Compound  Symmetry  Case  Functional  Atomic volume [Å³/atom]  measured
Ni2Cu5Zn5  C2/m  -  DFT-r2SCAN  12.0  -
BrClF4K6  C2/m, monoclinic  -  DFT-PBEsol  24.2  -
Mg3Zn2S3Se2  Cm  -  DFT-PBEsol  22.4  -
Mg3NiO4  Pm-3m, cubic  uniaxial strain ∥ [110]: +1.5%  rigid-ion Morse (force field)  9.5  -
CaGaBi2  P4/mmm  -  r²SCAN+rVV10  27.3  -
CuLiTe3Zr  C2/m, monoclinic  -  r²SCAN+rVV10  26.1  -
BaTeSe2  P4mm  -2% biaxial strain in the (001) plane  PET-OMAD-S (machine-learned potential)  29.3  -
BiO4V  C2, monoclinic  -  DFT-r2SCAN  15.4  BiO4V (Pbcn): volume 13.51 Å³/atom (diffraction)
CrMnNb2  Fm-3m, cubic  uniaxial strain ∥ [001]: -1%  PET-OMat-S (machine-learned potential)  14.6  -
AlMgNi  Imma, orthorhombic  -  DFT-r2SCAN  14.6  -
AlGa4InP6  Pmm2, orthorhombic  -  PET-MAD-S 1.6 (machine-learned potential)  21.1  -
orthorhombic GeS  Pnma, orthorhombic  -  SCAN  21.7  volume 20.54 Å³/atom (diffraction)